BaSi2 [P6/mmm], +1% uniaxial strain along [11-20] / BEEF-vdW / atomic volume: 25.1 Å3/atom; vs measured: unstrained BaSi2 (P6/mmm): volume 26.87 Å³/atom (diffraction)
Sc5CoZn4 [P4/mmm] / r²SCAN / atomic volume: 17.9 Å3/atom
YInS3 [Ama2] / r2SCAN+rVV10 / atomic volume: 27.1 Å3/atom
ordered Hf0.5Zr1.5Pd [P4mm], under 4 GPa / r2SCAN+SOC / atomic volume: 19.3 Å3/atom